La2H4S [R-3m], at 300 K
functional: r2SCAN
median heat-carrier MFP: 43 nm
κ-weighted median phonon speed: 2.7 km s⁻¹
κ-weighted median phonon relaxation time: 16 ps

monoclinic Cs₂MoO₂S₂ [P2₁/c]
functional: r²SCAN+rVV10
remark: without LO-TO splitting
ω_max(Γ): 901 cm^-1

orthorhombic ordered Mg₀.₇₅Hg₀.₂₅S [Pmn2₁]
functional: r2SCAN
avg. Bader charge (Mg): 1.68 e
avg. Bader charge (Hg): 0.60 e
avg. Bader charge (S): -1.41 e

ZrNi₂Ga on AlGaN₂ (000-1)
functional: r2SCAN
interface energy E_int: 0.42 J/m2

hexagonal BiRh₂Te₂ [P6₃/mmc]
functional: r²SCAN+rVV10
Vzz(Te): -7.89 ×10²¹ V/m²
tellurium electric field gradient (EFG) asymmetry parameter: 0.00

cubic Cs₃P₆N₁₁ [P4₁32]
functional: r²SCAN shifted to the HSE06 gap
direct optical absorption onset E_onset at 10 μm⁻¹: 6.64 eV
direct absorption coefficient at 589 nm: 0.00 per μm
limiting efficiency of a 0.5-micrometre-thick solar cell based on the direct absorption spectrum: 0.0 %

hexagonal Sc₆PdSb₂ [P-62m]
functional: r2SCAN
net magnetization: 0.50 μ_B/atom

monoclinic MgNi₆In₅ [C2/m]
functional: LDA
average DOS within approximately ±0.4 eV of the Fermi level: 0.545 states/eV per atom

tetragonal Sr₂MgCu₃Sb₄ [P-4m2]
functional: r2SCAN
compression modulus: 61 GPa

monoclinic Ba₂OBrI [C2/m]
functional: r²SCAN+D4
electron effective mass: 0.86 m0

Ba2RhO4 [I4/mmm]
functional: r2SCAN
λ_dip (reflectance): 400 nm
reflectance at the dip minimum: 13 %

CaNiGe2 [Cmcm]
functional: r2SCAN
unscreened plasma frequency: 4.9 eV
square root of the mean-square Fermi velocity: 0.63 ×10⁶ m/s
N_↑(EF) + N_↓(EF): 0.42 per eV per atom
λep: 0.43
transport e-ph coupling strength (λtr): 0.46
energy below which phonons contribute 50% of the transport coupling constant λtr: 13 meV

B2 KBr
functional: r2SCAN
average volume per atom: 31.4 Å³/atom
lab value: KBr (Fm-3m): volume 35.69 Å³/atom (diffraction)

LaCoRuO6 [P312]
functional: r²SCAN+U
λ_dip (reflectance): 560 nm
reflectance at the dip minimum: 18 %

orthorhombic Al₂NP [Pmc2₁], carbon on the nitrogen site (CN), 1 in 16
functional: r2SCAN
ΔE_sub: 2.96 eV

orthorhombic MgV₂O₅ [Cmcm], inner-shell 1s electrons of O atoms, reference: IrO2, in space group 136
functional: r2SCAN
initial-state component of the XPS chemical shift: -1.18 eV
core-level shift due to final-state effects: 1.44 eV

C20H16Br2 [P-1], at 1.5 GPa
functional: vdW-DF3-opt1
theoretical band gap Eg: 3.10 eV

rhombohedral In₃Se₄ [R-3m]
functional: r2SCAN
ρ(300 K) for 8 nm × 8 nm wire from r2SCAN: 93.3 μΩ·cm

melilite-type Ba₂CuGe₂O₇
functional: r2SCAN
compression modulus: 83 GPa

As (0001) on a Ti₃AlC₂ (0001) substrate
functional: r²SCAN+rVV10
work of separation: 2.31 J/m2
shortest film–substrate distance: 2.49 angstrom
work function of As minus that of Ti₃AlC₂: -0.53 eV

Mg2HgZnSe4 [I-42m], Fe on Mg's site, in the growth that favours it most
functional: r²SCAN+rVV10 with HSE06 band edges
formation energy (charge +1, Fermi level at VBM): -0.78 eV
formation energy (charge 0, Fermi level at VBM): 0.28 eV
formation energy (charge -1, Fermi level at VBM): 2.76 eV

orthorhombic In₃Ga₃NAs₅ [Pmm2]
functional: r2SCAN
average DOS within approximately ±0.4 eV of the Fermi level: 0.044 states/eV per atom

rhombohedral NaInO₂ [R-3m]
functional: mBJ
remark: doubtful
hole effective mass mh* harmonically averaged over directions: 1.835 m0

tetragonal In₃BiTe₄ [I4/mmm]
functional: PBEsol
frequency of the lowest Γ-point optical mode (negative values denote imaginary frequencies): 31.76 cm^-1